Formula & Space group & Case & measured & Theory & Remark & Volume [Å³/atom] \\
\hline
Y6MoO12 & R-3 & - & - & HSE06 & - & 13.4 \\
Hf4AlAsN2 & P-6m2 & - & - & PET-MAD-S 1.6 (machine-learned potential) & - & 15.5 \\
Y2Zn2Te & R-3m & - & - & r²SCAN & - & 24.2 \\
KCd(NO2)3 & R3 & - & volume = 13.80 Å³/atom (diffraction) & r²SCAN+rVV10 & - & 13.3 \\
TaNiAs2 & Pnma & - & - & r²SCAN & - & 15.4 \\
HgTlN3O6 & R3 & - & - & SevenNet-l3i5 (machine-learned potential) & - & 16.2 \\
Mg3Cu2Ga4 & C2/m & - & - & r²SCAN & - & 16.8 \\
cubic KTaO3 & - & - & volume = 12.69 Å³/atom (298 K, diffraction) & LDA & - & 12.4 \\
MgAg2PbS4 & P-42m & - & - & r²SCAN & - & 24.6 \\
NiPd2Zn & I4/mmm & - & - & r²SCAN & - & 13.4 \\
defect chalcopyrite HgGa2S4 & I-4 & - & volume = 22.21 Å³/atom (diffraction) & PBE0 & - & 23.0 \\
CB4Cl6O & R3m & - & volume = 22.69 Å³/atom (292 K, diffraction) & HSE06+D3(BJ) & - & 21.7 \\
MgCd4S5 & R3m & - & - & HSE06 & - & 24.9 \\
Sc12Co2OsSi2Sb & Immm & - & - & r²SCAN & - & 20.3 \\
Na2LiTiF6 & P21/c & - & - & r²SCAN+U & - & 11.4 \\
Sr4NiO5 & Pmmn & - & - & r²SCAN+U & - & 15.4 \\
Sr4Au2Zn & R-3m & - & - & r²SCAN & - & 33.7 \\
CaMg2P2 & I4/mmm & - & - & r²SCAN & - & 21.4 \\
SnGeBi4Te8 & Cm & +3% [010] uniaxial strain & - & MACE-MPA-0+D3(BJ) (machine-learned potential) & - & 32.8 \\
SrCu4Sn2 & I4/mcm & - & - & r²SCAN & - & 18.5 \\
BaRu2Zn9 & I41/amd & - & - & r²SCANh & - & 16.7 \\
Dy4UC4 & C2/m & - & - & r²SCAN & - & 18.0 \\
ZrV2Te4 & Cm & - & - & PBEsol & - & 23.9 \\
Zr3Zn2Ga4 & C2/m & - & - & r²SCAN & - & 17.2 \\
MgV3O8 & C2/m & - & - & r²SCAN & - & 11.9 \\
Sc3Co8Ge & R3m & - & - & r²SCAN & - & 13.4 \\
Hf3Co2Cu3 & P-62m & - & - & SevenNet-0 (machine-learned potential) & doubtful: it relaxed to a cell whose proportions differ from the given one's by over 8% & 15.5 \\
MoNi3As3 & Amm2 & - & - & r²SCAN+rVV10 & - & 14.0 \\
MoAu7 & P-6m2 & - & - & HSE12s & - & 17.2 \\
ZrRu2Si & Fm-3m & at 6 GPa & - & PBEsol & - & 14.2 \\
Mg5CBi2 & P4/mmm & - & - & r²SCAN+rVV10 & - & 23.0 \\
YPtZnGe2 & I-4m2 & - & - & r²SCAN & - & 18.0 \\